At the G0W0 with spin-orbit coupling level, SrMgH4 (Cmc2_1) shows a theoretical electronic band gap of 4.9 eV.
At the r2SCAN+D4 level, BOF (boron oxyfluoride) (Iba2) shows an average volume per atom of 9 Å3/atom.
At the DFT (r2SCAN) level, TlOF (thallium oxyfluoride) (R-3m) shows a crystal density of 9.99 g/cm³, a signed distance to the hull of all other phases (positive above) of 56 meV/atom, an E_coh per atom of 3.27 eV atom⁻¹ and a total DOS at the Fermi energy of 0.01 per eV per atom. As measured, TlOF (cubic, I213) has a density of 9.9 g/cm³.
At the DFT-PBEsol level, zincblende zinc sulfide (pressure: 2.5 GPa) shows a stiffness matrix element C44 of 48.58 GPa, a Poisson's ratio (Hill) of 0.333, a longitudinal wave speed cL in a polycrystal of 5.604 km s⁻¹, a speed of sound (shear waves, polycrystal) of 2.804 km s⁻¹ and a Debye temperature from elastic wave velocities of 353.4 K. Experiment gives ZnS (F-43m) at ambient pressure a Poisson's ratio of 0.32 (polycrystal, 298 K, multispectral grade, vapor deposited). Experiment gives ZnS (cubic, F-43m) at ambient pressure a C44 of 44.83 GPa (single crystal, 300 K, ultrasonic) and a Debye temperature of 315 K (300 K). Experiment gives ZnS (sphalerite, F-43m) at ambient pressure a longitudinal speed of sound of 5.38 km/s (isotropic polycrystal average) and a transverse speed of sound of 2.56 km/s (mean value for mineral).
According to hybrid DFT (HSE06), Zn2NCl (Ima2) has a theoretical minimum direct band gap of 3.26 eV. When Zn2NCl (Pna21) is measured, the band gap is 3.21 eV.
At the DFT (r2SCAN) level, CaNi2RhB2 (P6/mmm) shows a crystal density of 6.74 g/cm³, an E_coh per atom of 5.34 eV atom⁻¹ and a total DOS at the Fermi energy of 0.29 per eV per atom.
According to DFT-PBE, ZrPdAuSi2 (I-4m2) has a shear modulus of elasticity of 48 GPa and an elastic modulus (E) of 130 GPa.
At the r2SCAN+U level, Ni2Mn3F10 (C2/m) shows a crystal density of 4.35 g/cm³ and a signed distance to the hull of all other phases (positive above) of 40 meV/atom.
At the DFT (r2SCAN) level, Ag2Sn (R-3m) (remark: doubtful) shows a mean Fermi speed of 11.63 10⁵ m/s.
At the PET-OMAD-S (machine-learned potential) level, bcc niobium ([110] axis strained uniaxially by -2%) shows an average volume per atom of 18 Å3/atom. In experiments on unstrained Nb (Im-3m), the volume is 18.56 Å³/atom (diffraction).
At the DFT-PBEsol level, LiBSiO4 (I-4) (under biaxial strain of +1.6% in the (001) plane) shows a wavenumber of the lowest-lying optical phonon at the Brillouin zone centre (negative if imaginary) of 254.0 cm⁻¹, a lattice thermal conductivity at 300 K, averaged over x, y and z of 19.48 W m⁻¹ K⁻¹, a lattice thermal conductivity perpendicular to the c axis at 300 K of 20.56 W m⁻¹ K⁻¹, a c-axis κ_lat at 300 K of 17.32 W m⁻¹ K⁻¹ and a mean κ_lat of the monoisotopic crystal at T = 300 K of 19.82 W m⁻¹ K⁻¹.
At the r2SCAN with spin-orbit coupling level, Tl2ReNCl4 (P4mm) shows a VBM spin splitting (r2SCAN) of 10 meV, an αR (VBM, r2SCAN) of 0.16 eV Å, a fraction of the valence-band-edge spin texture along a single axis (r2SCAN) of 50 %, a r2SCAN overall share of valence-band-edge spins along a single axis of 50 % and a r²SCAN spin-splitting energy ΔE at the CBM of 3 meV.
According to DFT (r2SCAN), LBO (lithium triborate) has an ion-clamped dielectric constant (r²SCAN) of 2.56.
According to r2SCAN+rVV10, CsRuO3 (P6_3/mmc) has an average volume per atom of 17 Å3/atom.
At the DFT-PBE level, TiMnBe (Cmcm) shows a formation energy per atom of -0.2 eV atom⁻¹.
According to DFT-PBEsol, I_S in a sheet of HfS2 (hafnium disulfide) (1 out of 24) (remark: doubtful) has a substitution energy E_sub of 0.6 eV.
According to r2SCAN0, LiBePO4 (lithium beryllium phosphate) (I-4) has a formation energy per atom of -2.7 eV atom⁻¹.
At the DFT (r2SCAN) level, Pr2Sn2O7 (Fd-3m) (remark: 4f levels left out) shows a theoretical electronic band gap of 3.5 eV.
At the DFT-PBE level, Ba3SiO4Te (P1) shows an average volume per atom of 25 Å3/atom.
According to r2SCAN+U, CoMn2F6 (P4_2/mnm) has a crystal density of 4.11 g/cm³ and a signed distance to the hull of all other phases (positive above) of 1 meV/atom.
At the WC level, Pt2Si (diplatinum silicide) (I4/mmm) shows an average DOS within approximately ±0.2 eV of the Fermi level of 0.249 states/eV per atom and a mean Fermi speed of 10.55 10⁵ m/s.
At the r2SCAN+U level, Mn2Cl5 (P21) shows an average volume per atom of 24 Å3/atom.
At the r2SCAN+rVV10 level, Ba2MgCd2As4 (C2/m) shows a theoretical minimum direct band gap of 0.41 eV.
At the the study of doping limits (r2SCAN, against HSE06's band edges) level, CuGaI4 (I-4) shows a Fermi-level limit for hole doping, measured upward from the top of the valence band of -0.09 eV, an n-type doping limit below the CBM of 1.45 eV and a higher of the two doping limits, each measured into the gap from its band edge of 1.45 eV.